HfRb2IBr5 (#107) was studied in GLLB-SC, where its calculated E_g^dir equals 4.499 eV.

Within DFT-LDA, HgMg5S4Se2 (#156) is found to have a calculated E_g^dir of 1.163 eV.

Within HISS, tin(IV) fluoride (#15) (at 1 GPa) is found to have a calculated E_g^dir of 6.717 eV.

Within N12, RbCsSbF5 (#38) (+0.8% biaxial strain in the (100) plane) is found to have a calculated E_g^dir of 5.036 eV.

Within mBJ, GaY4N5 (#71) (on the lattice of Sc4GaN5) is found to have a calculated E_g^dir of 1.338 eV.

Within DFT-LDA, SnSi4C5 (#160) is found to have a calculated E_g^dir of 2.058 eV.

NaCuHgSnSe4 (I-4) (+1.2% biaxial strain in the (110) plane) was studied in HSE, where its calculated E_g^dir equals 0.901 eV, its energy relative to the unstrained structure equals 1.438 meV/atom and its direction-averaged in-plane stress σ_ip (positive for tension) equals 0.841 GPa.

Within r2SCAN+rVV10, cobalt phosphosulfide (#14) is found to have a calculated E_g^dir of 1.032 eV.

Within HSE, Zn2CaP2 (#164) is found to have a calculated E_g^dir of 1.888 eV.

Within PBEsol+D3, K2HOCl (P21/m) (+2% uniaxial strain along [001]) is found to have a calculated E_g^dir of 3.928 eV.

Within LAK, In4AsSb3 (#25) (remark: doubtful: the gap is so narrow that the bands may be crossed or inverted) is found to have a calculated E_g^dir of 0.140 eV.

Within DSH, Na2FeC5N6H4O3 (Pnnm) (-2% biaxial strain in the (001) plane) is found to have a calculated E_g^dir of 6.063 eV. Measurements on unstrained Na2FeC5N6H4O3 (Pnnm) find an optical gap of 2.5 eV (single crystal, along c, 100 K, polarized absorption).

zinc-blende gallium nitride (+1.5% shear strain between [110] and [001]) was studied in HSE, where its calculated E_g^dir equals 2.950 eV. Experimentally, unstrained GaN (β, F-43m) has a band gap of 3.23 eV (300 K, direct).

Within WC, SrCF (#12) (-4.5% biaxial strain in the (001) plane) is found to have a calculated E_g^dir of 3.603 eV.

Within evGW@r2SCAN, InGa3P4 (P-43m) (on the lattice of InGa3As4) is found to have a calculated E_g^dir of 1.440 eV.

Within HSE, a (10-10) slab of HfGa2CdO6 (#164) (5.9 Å film) is found to have a calculated E_g^dir of 3.126 eV.

Ag4B4TeSSe6 (#1) was studied in GGA-PBEsol, where its calculated E_g^dir equals 1.365 eV.

Within revTPSS, Sn5STe4 (#44) (-1.5% biaxial strain in the (100) plane) (remark: doubtful: the gap is so narrow that the bands may be crossed or inverted) is found to have a calculated E_g^dir of 0.030 eV.

Within DD-r2SCANH, CN (#58) is found to have a calculated E_g^dir of 6.481 eV.

Within HSE, magnesium orthostannate (#12) is found to have a calculated E_g^dir of 4.528 eV and a hole effective mass (harmonic mean over directions) of 1.869 m₀.

Within HSE, Na2ThF6 (Immm) is found to have a calculated E_g^dir of 8.958 eV.

CuPt-ordered InAlP2 (R3m) (-1% biaxial strain in the (0001) plane) was studied in DSH, where its calculated E_g^dir equals 2.466 eV. Measurements on In0.5Al0.5P (zincblende random alloy, F-43m) find a smallest direct gap of 2.6 eV (film, low-temperature optical absorption).

Sb2STe2 (#10) (-2% uniaxial strain along [010]) was studied in B3PW91, where its calculated E_g^dir equals 1.091 eV and its median optical excitation energy equals 2.624 eV.

Within GW (G0W0@r2SCAN), orthorhombic BaSi2 (Pnma) (+1.6% biaxial strain in the (010) plane, other dimensions held) is found to have a calculated E_g^dir of 1.637 eV. When BaSi2 (Pnma) is measured, the smallest direct gap is 1.39 eV (film, 500 nm, 295 K, direct absorption edge from photocurrent spectrum).